{"compound": "HgNaP", "space_group": "P6_3/mmc", "method": "r2SCAN meta-GGA", "shear modulus [GPa]": 18, "Young's modulus [GPa]": 47}
{"compound": "BeCd3S4", "space_group": "P-43m", "method": "r2SCAN meta-GGA", "shear modulus [GPa]": 24.2, "Young's modulus [GPa]": 64.9, "Poisson ratio": 0.34, "density [g/cm³]": 4.45, "hydrostatic bulk modulus [GPa]": 67.9, "universal anisotropy index": 0.74}
{"compound": "cubic SrF2", "space_group": "Fm-3m", "measured": "shear modulus 35 GPa (298 K, ultrasonic pulse superposition), Young's modulus 85 GPa (single crystal), Poisson's ratio 0.287 (300 K, Hill average of single-crystal elastic constants), density 4.24 g/cm³ (theoretical full density), bulk modulus 69.87 GPa (fluorite, 300 K, adiabatic, ultrasonic pulse)", "method": "r2SCAN meta-GGA", "shear modulus [GPa]": 35.5, "Young's modulus [GPa]": 92.0, "Poisson ratio": 0.29, "density [g/cm³]": 4.30, "hydrostatic bulk modulus [GPa]": 74.4, "universal anisotropy index": 0.04}
{"compound": "AlGa14Ag", "space_group": "P4/mmm", "method": "r2SCAN meta-GGA", "shear modulus [GPa]": 6.7, "Young's modulus [GPa]": 19.5, "Poisson ratio": 0.45, "density [g/cm³]": 6.56, "hydrostatic bulk modulus [GPa]": 62.6, "universal anisotropy index": 0.51}
{"compound": "Bi2ErO4Cl", "space_group": "P4/mmm", "method": "r2SCAN meta-GGA", "shear modulus [GPa]": 42.8, "Young's modulus [GPa]": 109, "Poisson ratio": 0.27, "density [g/cm³]": 8.61, "hydrostatic bulk modulus [GPa]": 71.0, "universal anisotropy index": 1.9}
{"compound": "Ni2K3SbO6", "space_group": "P6_3/mcm", "method": "r2SCAN+U", "shear modulus [GPa]": 63, "Young's modulus [GPa]": 159}
{"compound": "B2 RuSi", "measured": "density 8.5 g/cm³ (β, B2)", "method": "r2SCAN meta-GGA", "shear modulus [GPa]": 119, "Young's modulus [GPa]": 313, "Poisson ratio": 0.31, "density [g/cm³]": 8.67, "hydrostatic bulk modulus [GPa]": 281, "universal anisotropy index": 1.0}
{"compound": "Ba6SbTe2I3", "space_group": "C2/m", "method": "r2SCAN+rVV10", "shear modulus [GPa]": 14.8, "Young's modulus [GPa]": 37.8, "Poisson ratio": 0.27, "density [g/cm³]": 5.08, "hydrostatic bulk modulus [GPa]": 27.8, "universal anisotropy index": 2.9}
{"compound": "ordered Ta2.5Nb0.5Sb", "space_group": "P-4m2", "method": "r2SCAN meta-GGA", "shear modulus [GPa]": 91.7, "Young's modulus [GPa]": 238, "Poisson ratio": 0.30, "density [g/cm³]": 14.1, "hydrostatic bulk modulus [GPa]": 196, "universal anisotropy index": 0.54}
{"compound": "VMo2Ir3", "space_group": "Pmmm", "method": "r2SCAN meta-GGA", "shear modulus [GPa]": 167, "Young's modulus [GPa]": 427, "Poisson ratio": 0.28, "density [g/cm³]": 15.7, "hydrostatic bulk modulus [GPa]": 321, "universal anisotropy index": 0.81}
{"compound": "La7Ti4OsO21", "space_group": "P-3c1", "method": "r2SCAN+U", "shear modulus [GPa]": 68, "Young's modulus [GPa]": 177}
{"compound": "Sc2AuGa3", "space_group": "Pmm2", "method": "r2SCAN meta-GGA", "shear modulus [GPa]": 57.8, "Young's modulus [GPa]": 145, "Poisson ratio": 0.26, "density [g/cm³]": 7.66, "hydrostatic bulk modulus [GPa]": 95.0, "universal anisotropy index": 0.29}